* AlPbRh<sub>4</sub>Zr<sub>2</sub> (R-3m): PET-OMAD-S (machine-learned potential) (remark: without LO-TO splitting) maximum zone-center phonon frequency (no LO-TO splitting) 330 1/cm
* FeNi<sub>2</sub>V (Pmmm): r²SCAN ρ 8.21 g/cm3, energy relative to the most stable decomposition products 54 meV atom⁻¹, atomisation energy per atom 4.79 eV/atom, density of states at the Fermi level 0.52 per eV per atom
* BrFHg (Pmmn): r²SCAN, of the electrons alone birefringence Δn 0.504, optical refractive index 2.006
* C<sub>2</sub>HfTi (P4/mmm): r²SCAN mean density of states in a window of roughly ±0.4 eV centred on E<sub>F</sub> 0.137 states/eV per atom
* Ga<sub>4</sub>Lu<sub>2</sub>Zr<sub>3</sub> (Cmcm): r²SCAN total magnetic moment per atom 0.00 Bohr magnetons per atom
* SnO, doped with 10^19.55 cm⁻³ Na, grown at 550 °C with anion share 1: VASP (PBEsol with hybrid band edges) log10 hole carrier concentration (cm-3) 19.41, log₁₀ of the concentration of compensating charges in cm⁻³ 15.42
* Na<sub>2</sub>TaTe<sub>4</sub>Tl (I-42m): r²SCAN+rVV10 ρ 5.96 g/cm3, atomisation energy per atom 3.49 eV/atom
* lanthanum hexaboride (LaB<sub>6</sub>) (Pm-3m): PET-OMAD-S (machine-learned potential) C11 279.2 GPa, C12 158.8 GPa, C44 -193.0 GPa [experimental value: C11 474 GPa (single crystal, 200 K, ultrasonic), C12 18.2 GPa (single crystal, 300 K, sound velocity), C44 90.1 GPa (single crystal, 300 K, sound velocity)]
* NiSbY (F-43m), uniaxial [001] strain of +1.5%: PBEsol ρ 7.188 g/cm3, nearest-neighbor distance averaged over all atoms 2.724 angstrom, shortest center-to-vertex distance in the Sb coordination polyhedron 2.724 angstrom, longest Sb bond length in the first coordination shell 2.724 angstrom, average transverse strain -0.270 %
* BrLaTe (Pmmn): r²SCAN, of the electrons alone birefringence Δn 0.508, optical refractive index 2.273
* ZrSiC2 (P3m1): PBEsol (remark: doubtful) average electron effective mass 0.24 m_e
* titanium (Ti) (Fm-3m), (111) biaxial strain, ε = +1.6%: optB86b-vdW volume per atom 17.2 Å^3/atom [experimental value: unstrained Ti (P63/mmc): volume 17.66 Å³/atom (diffraction)]
* Cu<sub>2</sub>O<sub>2</sub>Sr (I4<sub>1</sub>/amd): DD-r²SCANH with spin-orbit coupling theoretical band gap 3.45 eV [experimental value: band gap 3.3 eV (tetragonal, direct)]
* Ga<sub>2</sub>Ta<sub>3</sub> (P4/mbm): r²SCAN mean density of states in a window of roughly ±0.4 eV centred on E<sub>F</sub> 0.325 states/eV per atom
* BiS<sub>3</sub>Sb (R3m), 2D sheet, 1 ML: LDA energy of cleavage 0.22 J m-2
* AlC<sub>2</sub>LiN<sub>4</sub> (C2/m): r²SCAN+rVV10 ρ 2.45 g/cm3, energy relative to the most stable decomposition products 33 meV atom⁻¹, atomisation energy per atom 5.66 eV/atom
* phosphorus oxynitride (PON) (P222<sub>1</sub>): HSE06 theoretical min. direct gap 7.09 eV
* Co<sub>3</sub>MnSb<sub>3</sub>Ti<sub>2</sub> (Imm2): PBE ρ 7.53 g/cm3, energy relative to the most stable decomposition products 40 meV atom⁻¹, atomisation energy per atom 4.61 eV/atom, density of states at the Fermi level 0.41 per eV per atom
* MoCoB (Pnma): r²SCAN, with faces that a learned potential relaxed and DFT didn't nanoparticle formation energy ΔE<sub>f</sub> at a size of 5 nm, using slab models relaxed only with a machine-learned interatomic potential -0.091 eV/atom
* spinel mercury chromium selenide: PBE ρ 6.39 g/cm3, energy relative to the most stable decomposition products -15 meV atom⁻¹, atomisation energy per atom 3.15 eV/atom
* Sr2CuRuO6 (Cm): r²SCAN total magnetic moment per atom 0.00 Bohr magnetons per atom
* BaTaTe<sub>3</sub> (P6<sub>3</sub>/mmc), 3 GPa: PBEsol a-axis length 7.495 angstrom, unit-cell parameter c 5.987 angstrom, ρ 7.995 g/cm3, nearest-neighbor distance averaged over all atoms 2.940 angstrom, shortest center-to-vertex distance in the Ba coordination polyhedron 3.594 angstrom, longest Ba bond length in the first coordination shell 3.752 angstrom
* purple plague (AuAl<sub>2</sub>): PBE+D3 mean density of states in a window of roughly ±0.2 eV centred on E<sub>F</sub> 0.301 states/eV per atom, mean Fermi speed 10.91 10⁵ m/s
* ClI<sub>2</sub>Zr (Pmmn), gap: HSE06, wavelength: 589, thickness: 500: r²SCAN+rVV10 theoretical Kane parameter E<sub>p</sub> for the transition across the lowest direct bandgap 0.03 eV
* EuO<sub>2</sub>Rb (R-3m): r²SCAN+rVV10 volume per atom 17.7 Å^3/atom [experimental value: volume 17.98 Å³/atom (diffraction)]
* LiNi<sub>2</sub>O<sub>4</sub> (Imma), double counting: following, kelvin: 600: PBEsol+DMFT at 600 K, paramagnetic theoretical energy gap of the paramagnetic state from dynamical mean-field theory 0.0 eV, largest long-lived local moment along one axis in paramagnetic DMFT 0.9 μB, largest instantaneous local magnetic moment along one axis from DMFT 1.35 μB
* tungsten digermanide (WGe<sub>2</sub>) (I4/mmm), neutral boron interstitial (B<sub>i</sub>), supercell of 27 atoms, under tungsten-rich conditions: r²SCAN+rVV10 (remark: doubtful: it includes the strain energy of another functional's geometry) formation energy 3.81 eV
* HgPd<sub>2</sub>Sb<sub>2</sub> (P3m1), non-spin-polarized: r²SCAN+rVV10 ρ 10.17 g/cm3, atomisation energy per atom 3.33 eV/atom, density of states at the Fermi level 0.425 per eV per atom
* LiPtH (P-6m2): r²SCAN electron-phonon resistivity at 300 K 5.2 uOhm cm
* KBi (Pmma): r²SCAN minimum plasma frequency over polarization directions 1.77 eV, solar absorption efficiency of a flat surface 52 %, localised surface plasmon Q factor (−ε<sub>1</sub>/ε<sub>2</sub>) for 1550 nm light 0.00, R at 1550 nm 31 %, ΔR between polarizations at 1550 nm 48 points, second-highest principal plasma energy divided by the highest 0.65
* CoO2H (R-3m): PBEsol total magnetic moment per atom 0.00 Bohr magnetons per atom
* Sb2Se2Te (R3m), sheet, 2 layers: HSE06@PBE (remark: doubtful) surface electron affinity χ 4.05 eV